First-principles data

Q: What does a test of r²SCAN+U's magnetic order (no splitting calculated) give for monoclinic lutetium nickelate (remark: not an altermagnet)?
A: The average altermagnetic spin splitting (HSE06) is 0.000 eV.

Task: estimate the r²SCAN+U result for Tl2Mo4O13 (R3).
Answer: ΔHf -1.80 eV/atom

Task: estimate the r2SCAN result for CuEuOSe (P4/nmm).
Answer: (ρλ)_max (worst transport axis) 77.3 ×10⁻¹⁶ Ω m² and charge-current spin polarization Pj -14 %

Task: estimate the r2SCAN result for Cd₃FeY₁₀ (P6₃/mmc).
Answer: Y-4d N(EF) per eV per Y atom 0.82, Fe-3d N(EF) per eV per Fe atom 0.63 and Cd-4d N(EF) per eV per Cd atom 0.010

Q: What does r2SCAN give for AlMn₅ (C2/m)?
A: The ΔHf is -0.12 eV/atom.

Task: estimate the HSE06 result for CuSrTeF (P4/nmm).
Answer: ΔHf -2.10 eV/atom

Q: What does PBEsol give for Hg2MgSTe2 (I-4m2) (+1% biaxial strain in the (110) plane, other dimensions held) (remark: doubtful: the gap is so narrow that the bands may be crossed or inverted)?
A: The calculated energy gap is 0.12 eV.

Task: estimate the r2SCAN result for VZn₂O₄ (Imma).
Answer: ΔHf -2.04 eV/atom

Q: What does r²SCAN+rVV10 give for C₂₂H₁₆N₂O₁₂ (P1̄)?
A: The ΔHf is -0.49 eV/atom.

Q: What does r2SCAN give for MnMo₅Nb₆ (Immm)?
A: The Nb-4d N(EF) per eV per Nb atom is 0.46, the Mo-4d N(EF) per eV per Mo atom is 0.51 and the Mn-3d N(EF) per eV per Mn atom is 0.95.

Task: estimate the r²SCAN+U result for PuRb₂CsI₈ (P2/m).
Answer: magnetic polarization J 0.006 T and spin polarization at EF 74 %

Q: What does r²SCAN+rVV10 give for Rb₂Mo₂O₅(C₂O₄)₂·2H₂O (P2₁/c)?
A: The energy above the hull (EAH) is 45 meV per atom, the energy of cohesion is 5.17 eV/atom and the ρ_calc is 3.06 g/cm^3.

Task: estimate the r2SCAN result for NbC₆ (P6/mmm).
Answer: modulus of rigidity (G) 179 GPa and Young's modulus (Y) 437 GPa

Q: What does PBEsol give for RhPt (P4/nmm)?
A: The resistivity ρ at 300 K is 7.5 μΩ-cm.

Q: What does r²SCAN+U give for Ba₁₁Fe₆O₄₀As₈ (C2/m)?
A: The calculated lowest direct bandgap is 2.20 eV.

Task: estimate the r²SCAN with HSE06 band edges result for Li substituting for Sr in Ag₅YSr₂S₆ (C2/m).
Answer: ε(-/0) − Ev 0.06 eV and Ec − ε(-/0) 2.23 eV

Q: What does r²SCAN+rVV10 give for GaSiAsO5 (P21)?
A: The ρ_calc is 4.01 g/cm^3, the energy relative to competing phases is 30 meV per atom and the energy of cohesion is 5.34 eV/atom.

Q: What does r²SCAN+rVV10 with HSE06 band edges give for N substituting for Se in GaCdSbSe (R3m) (Δμ at the growth limit of lowest defect ΔHf)?
A: The formation energy (EF = Eg/2) is 1.75 eV.

Q: What does r2SCAN give for Ti₃CN₂ (Immm)?
A: The (ρλ)_max (worst transport axis) is 10.2 ×10⁻¹⁶ Ω m².

Task: estimate the r2SCAN result for Cr₃WB₂ (Fmm2).
Answer: d(log moment)/d(log volume) 13.4 and bulk modulus (K) 221 GPa

Q: What does r2SCAN give for SnRh₅Y₂B₂ (P4/mbm)?
A: The magnitude of the B quadrupole coupling constant is 0.451 MHz and the B NQR frequency ν_NQR (highest line) is 0.235 MHz.

Q: What does r2SCAN give for Sc2TeO6 (P321)?
A: The ρ_calc is 4.88 g/cm^3, the energy relative to competing phases is -77 meV per atom and the energy of cohesion is 5.74 eV/atom.

Task: estimate the r2SCAN result for the S 2p core level of CdCu₂SiS₄ (Pmn2₁) (reference: 2H-TaS2, in space group 194).
Answer: binding energy relative to the valence band maximum 162.31 eV, BE shift 1.50 eV, ΔBE (initial-state contribution) 0.82 eV and core-level shift due to final-state effects 0.68 eV

Task: estimate the PBEsol result for Y2S3 (C2/c).
Answer: ΔHf -2.13 eV/atom
Experiment gives Y2S3 (P21/m) a formation enthalpy of -1180 kJ/mol, or -2.446 eV/atom (298 K).

Task: estimate the r2SCAN result for AlMnV₆ (Amm2).
Answer: ΔHf -0.10 eV/atom

Q: What does r2SCAN give for CaSrBa₆ (Amm2)?
A: The ωp is 1.14 eV, the Fermi velocity vF (rms) is 2.04 ×10⁵ m/s, the minimum plasma energy ħω_p is 1.09 eV and the ħω_p (max) is 1.18 eV.

Task: estimate the r2SCAN result for Ag₂HfP₂O₈ (P3̄).
Answer: ab-plane hole mass 8.9 m₀ and m*h,∥c 2.5 m₀

Task: estimate the r²SCAN+rVV10 with HSE06 band edges result for Cu at an interstitial site in SnPF₇ (P1) (remark: further charges may be stable).
Answer: emission bandwidth at 300 K for hole capture by a center of charge -1 0.69 eV

Q: What does r2SCAN give for Ta₂HgRa₃O₉ (P3̄m1)?
A: The energy above the hull (EAH) is 0.0 meV per atom, the energy of cohesion is 5.92 eV/atom, the ρ_calc is 10 g/cm^3 and the E_form (SOC) is -2.825 eV/atom.

Task: estimate the r²SCAN+rVV10 result for K₆O₂IBr (P4/mmm).
Answer: average volume per atom 28.1 A^3/atom

Task: estimate the MS2 result for C15 Bi₂Cs.
Answer: longitudinal sound speed 2.44 km/s, transverse sound speed cT 1.24 km/s and Debye temperature TD 123 K
In the lab, it shows a Debye temperature of 123 K (single crystal, calorimetric, low-temperature specific heat).

Task: estimate the HSE06 result for interstitial Cu at the NiSi(101)/Si(111) interface (impurity sheet density 1.95×10¹⁴ cm⁻²) (remark: another sort of site lies lower; a lone dopant may differ; an idealized interface; the same calculation in r2SCAN failed its lab check).
Answer: n-type Schottky barrier ΦBn 0.65 eV and p-type SBH 0.51 eV